Computed values

BiSe2 (C2/m) | r2SCAN+rVV10 | modulus of rigidity: 16 GPa | Young's modulus E: 40 GPa
SnIr3La2 (R-3m) | r2SCAN | distance between the nearest iridium and tin atoms: 2.70 Å | distance between the nearest lanthanum and iridium atoms: 3.14 Å
SrCo2P2O8 (P-1), (001) slab, Sr-terminated, with O beneath | r2SCAN+U | azimuthally averaged tensile surface stress: -0.1 N/m
LiHBrCl (Cm) | r2SCAN | r2SCAN-calculated gap in the absence of spin-orbit effects: 5.66 eV
Re2RbO2F9 (P2/c) | r2SCAN+rVV10 | Re NQCC (absolute value): 1741 MHz | highest-frequency Re NQR line: 521 MHz | EFG tensor eigenvalue Vzz for O: -4.85 ×10²¹ V/m² | O quadrupolar asymmetry parameter ηQ: 0.08 | O NQCC (absolute value): 3.00 MHz | highest-frequency O NQR line: 0.899 MHz
GaInCu2Se2S2 (Fmm2), uniaxially strained by -0.75% along [010] | r2SCAN | a-axis length: 7.822 Å | b lattice parameter: 7.848 Å | cell parameter along the c axis: 11.13 Å | calculated density: 5.187 g/cc | ⟨dNN⟩: 2.350 Å | shortest Se–X distance (X in the first shell): 2.414 Å
Ca3Bi3As2PSe2S (P1) | HSE06 | volume per atom: 26.3 Å³ per atom
CaHf2F11 (Ibam) | r2SCAN | density of states at the Fermi level: 0.73 per eV per atom
BiCu2BaSb (Pmmn) | N12 (remark: doubtful) | mean density of states in a window of roughly ±0.2 eV centred on EF: 0.361 states/eV per atom
Ti6As2O (C2/m) | r2SCAN | formation energy: -1.25 eV per atom
VYO4 (I4_1/amd), mobile holes (h⁺) | r2SCAN with spin–orbit coupling | maximum S²σ/τ at 300 K: 14 ×10¹⁰ W/(m K² s) | maximum S²σ/τ at 600 K: 37 ×10¹⁰ W/(m K² s) | maximum S²σ/τ at 900 K: 51 ×10¹⁰ W/(m K² s)
Ni2ZrSi2 (I4/mmm), Ta replacing Zr (Ta_Zr), substituted fraction x = 1/5 | SG4 | mean density of states in a window of roughly ±0.4 eV centred on EF: 0.596 states/eV per atom
GaCoMnV (F-43m), double counting: fixed, bands: pbesol, kelvin: 600 | PBEsol+DMFT at 600 K with a fixed double counting, paramagnetic | DMFT gap in the paramagnetic phase: 0.0 eV | long-time local moment from DMFT: 0.23 μB | largest instantaneous local magnetic moment along one axis from DMFT: 1.97 μB
C14H16Ag2N6O8 (P-1) | B3LYP | calculated lowest direct bandgap: 4.565 eV
K3Cu3Th2S7 (Cmcm) | HSE06+D3 | calculated smallest direct gap: 2.36 eV [experimental value: optical gap = 2.49 eV (at an unstated temperature, by optical spectroscopy)]
PaMnLiO5 (C2/c) | r2SCAN+U | effective valence band density of states (300 K): 6.7e+19 cm^-3 | spacing between the uppermost valence band and the next one of like spin: 0.23 eV | magnitude of the VBM offset between spin channels: 0.32 eV
NaCl-type KH, neutral Cu at an interstitial site (Cu_i), 32-atom supercell | r2SCAN | calculated width of the largest electronic gap close to EF: 2.382 eV | calculated E_gap (HOMO-LUMO): 0.000 eV
In5ICl4 (C2/m) | r2SCAN+rVV10 | mh at 8° to [100]: 0.23 m0 | mh* along b: 0.24 m0 | m* of holes at 8° from the normal to (001): 4.2 m0
VNa3K3Br8 (R-3m) | r2SCAN+U+rVV10 | electron effective mass in the ab plane: 1.7 m0 | electron effective mass me* along the c direction: 1.9 m0
rock-salt EuSe (Fm-3m) | r2SCAN+D3 | bulk elastic modulus: 49 GPa [experimental value: bulk modulus = 52 GPa (cubic)]
AuMg3 (P6_3/mmc), (0001) slab, Mg-terminated, with MgAu beneath | r2SCAN | azimuthally averaged tensile surface stress: 1.4 N/m
CuNa3O3 (P4_2/mnm) | r2SCAN | electron DOS mass mde: 13 m0 | 300 K effective density of conduction-band states NC: 1.2e+21 cm^-3 | energy separation between the two lowest conduction bands: 0.00 eV | hole effective mass: 18 m0 | m*_DOS,h: 18 m0 | effective valence band density of states (300 K): 1.9e+21 cm^-3
FeZrSi (Pnma) | r2SCAN | spontaneous magnetization: 0.51 T | DOS spin polarization at EF: -45 %
ZnO, In replacing Zn (In_Zn) | HSE06 (remark: further charges may be stable) | transition level ε(0/+1) measured down from the CBM: 0.03 eV [experimental value: ZnO (P63mc): defect level below the conduction band = 63 meV (for In, donor)]